DFT results

We ran r2SCAN meta-GGA on tetragonal CaLa2Zn2 [P4/mbm] and found that its logarithmic volume derivative of the magnetic moment is 0.10 and its incompressibility K is 36.6 GPa.
When tetragonal Mg5Zr3 [I4/mmm] is calculated with DFT (PBEsol) (remark: without LO-TO splitting), the highest optical phonon frequency at Γ is 277 1/cm.
When rhombohedral MnSi(BO3)2 [R-3] is calculated with r²SCAN+U, the absolute value of eQV_zz/h at the oxygen nucleus is 5.18 MHz and the highest nuclear quadrupole resonance frequency of oxygen is 1.40 MHz.
We ran optB88-vdW on ZnHfN2 [I-42d] (remark: doubtful: it includes the strain energy of another functional's geometry) and found that its formation energy is -1.1 eV atom⁻¹.
We ran r2SCAN meta-GGA on LaZn3P3 [P63/mmc] and found that its ⟨q_Bader⟩(La) is 1.66 e, its ⟨q_Bader⟩(Zn) is 0.66 e and its ⟨q_Bader⟩(P) is -1.21 e.
We ran r²SCAN with HSE06 band edges on the H-terminated diamond (001)/Zr2Si interface (remark: this method failed its lab check) and found that its ΦBn is 4.00 eV and its ΦBp is 1.30 eV.
We ran r2SCAN meta-GGA on tetragonal BaMg6Al2 [P4/mmm] and found that its PDOS(EF) of barium 5d orbitals per eV per atom of Ba is 0.63 and its PDOS(EF) of aluminum 3p orbitals per eV per atom of Al is 0.51.
We ran optB88-vdW on β-cobalt aluminide and found that its formation energy is -0.6 eV atom⁻¹. In the lab, CoAl (Pm-3m) shows a formation enthalpy of -110 kJ/mol (thermochemical measurement).
We ran r2SCAN meta-GGA on Ti2Co [Cmcm] and found that its occupation n_3d per Ti atom is 3.0, its EF-referenced center of mass of the occupied Ti 3d partial DOS is -1.55 eV, its occupation n_3d per Co atom is 7.9 and its EF-referenced center of mass of the occupied Co 3d partial DOS is -1.97 eV.
We ran r²SCAN shifted to the HSE06 gap on monoclinic Li3Ho2ErSe6 [C2/m] and found that its n(589 nm, E ⊥ ab) is 2.53, its index of refraction along b at a wavelength of 589 nm is 2.68 and its refractive index along the a axis at 589 nm is 2.68.
We ran HSE06 hybrid DFT on orthorhombic CsCuBrCl [Cmcm] and found that its calculated minimum direct band gap is 3.37 eV and its calculated fundamental gap including spin–orbit effects is 3.36 eV.
When a substitutional Er impurity at the Ca site in orthorhombic calcium titanate [Pnma] (defect formation energy minimized over growth conditions) is calculated with r²SCAN with HSE06 band edges (remark: further charges may be stable; By its imaginary polar vibration the perfect crystal would distort at 0 K, and these numbers are for the undistorted form), the defect formation energy with EF halfway between the VBM and CBM is -1.87 eV.